Calculated properties

## Cu$_4$GeS$_4$ (P2$_1$/c)
hybrid DFT (HSE06) results
calculated smallest valence-to-conduction band separation at the same k-point: 1.38 eV
calculated band gap with SOC: 1.37 eV

## Al$_2$ScLa$_3$O$_9$ (P$\bar{3}$m1)
hybrid DFT (HSE06) results
calculated smallest valence-to-conduction band separation at the same k-point: 4.78 eV
calculated band gap with SOC: 4.58 eV

## Ho$_2$Ba$_3$P$_4$S$_{16}$ (Pbcn)
revPBE+D3 results
remark: 4f levels left out
calculated smallest valence-to-conduction band separation at the same k-point: 2.33 eV

## TlSrCl3 (Pnma)
hybrid DFT (HSE06) results
calculated smallest valence-to-conduction band separation at the same k-point: 5.22 eV

## Mo$_2$SmTlO$_8$ (Pbcn)
hybrid DFT (HSE06) results
remark: 4f levels left out
calculated smallest valence-to-conduction band separation at the same k-point: 4.46 eV
calculated band gap with SOC: 4.30 eV
calculated minimum direct band gap with spin-orbit coupling: 4.44 eV

## Pb2As3O6Br (P21/m)
hybrid DFT (HSE06) results
calculated smallest valence-to-conduction band separation at the same k-point: 4.38 eV

## scandium orthovanadate (C2/m)
hybrid DFT (HSE06) results
calculated smallest valence-to-conduction band separation at the same k-point: 3.96 eV
calculated band gap with SOC: 3.83 eV
experiment: ScVO4 (I41/amd): optical gap 3.49 eV (77 K, lowest band of the luminescence excitation spectrum)

## PaSrS$_3$ (Pnma)
hybrid DFT (HSE06) results
calculated smallest valence-to-conduction band separation at the same k-point: 1.75 eV